Calculated properties

| Crystal | Space group | Case | experiment | Functional | Remark | Result |
|---|---|---|---|---|---|---|
| Rb2LiIrCl6 | P-3m1 | - | - | r²SCAN+rVV10 | - | distance to the next valence band 0.02 eV |
| In<sub>2</sub>Al<sub>2</sub>As<sub>3</sub>P | Amm2 | - | - | PBEsol | - | formation energy -0.32 eV per atom |
| Ag<sub>3</sub>Mg<sub>2</sub>F<sub>7</sub> | I4/mmm | at 16 GPa | - | r2SCAN | - | onset of strong absorption (10 per μm) 5.351 eV; reflectance at 589 nm 6.166 %; refractive index at 589 nm 1.661; extinction coefficient at 589 nm 0.000; refractive index at 193 nm 1.743; extinction coefficient at 193 nm 0.320 |
| Mn<sub>4</sub>Al<sub>2</sub>B<sub>4</sub>PoO<sub>12</sub> | I-42m | - | - | r²SCAN+U | - | calculated least direct gap 3.44 eV; calculated band gap with spin-orbit coupling 3.00 eV |
| monoclinic ZnSiO<sub>3</sub>(100)/cubic Si(111) interface | - | - | - | r²SCAN+rVV10 | - | shortest distance across 1.69 Å |
| Au<sub>4</sub>In<sub>2</sub>Si | P2<sub>1</sub>/m | - | - | r2SCAN | - | states at the Fermi level per eV per atom of its element (Au 5d) 0.077; states at the Fermi level per eV per atom of its element (In 5s) 0.12; states at the Fermi level per eV per atom of its element (In 5p) 0.35; states at the Fermi level per eV per atom of its element (Si 3p) 0.40 |
| Fm-3m KI(110) on Fd-3m Si(111), fit 4 | - | - | - | r²SCAN+rVV10 with HSE06 band edges | - | valence offset (film less substrate) -2.47 eV; conduction offset (film less substrate) 1.13 eV |
| BiZnO<sub>3</sub> | R3 | - | - | r2SCAN | - | rms displacement at 298 K (Bi, c) 0.088 Å; rms displacement at 298 K (Bi, perpendicular to c) 0.081 Å; rms displacement at 298 K (Zn, c) 0.100 Å; rms displacement at 298 K (Zn, perpendicular to c) 0.092 Å; rms displacement at 298 K (O, c) 0.106 Å; rms displacement at 298 K (O, perpendicular to c) 0.095 Å |
| C<sub>14</sub>H<sub>12</sub>N<sub>2</sub>O<sub>5</sub>S | P2<sub>1</sub> | - | - | HSE06 | - | calculated least direct gap 3.34 eV; calculated band gap with spin-orbit coupling 3.34 eV |
| tin(II) sulfide (SnS) | R3 | - | SnS (orthorhombic (GeS-type, Pnma)): band gap = 1.16 eV (single crystal, 20 K, x-polarised optical absorption) | DD-RSH-CAM with spin-orbit coupling | - | calculated band gap 1.87 eV |
| LaPdMnGe<sub>2</sub> | I-4m2 | - | - | PBEsol | without LO-TO splitting | highest zone-center phonon 233 cm⁻¹ |
| triclinic silver dimolybdate | - | oxygen interstitial | - | r²SCAN with HSE06 band edges | - | transition level above valence band (+2/+1) 0.54 eV; transition level below conduction band (+2/+1) 2.54 eV; transition level above valence band (+1/0) 0.90 eV; transition level below conduction band (+1/0) 2.19 eV; transition level above valence band (0/-2) 1.44 eV; transition level below conduction band (0/-2) 1.65 eV |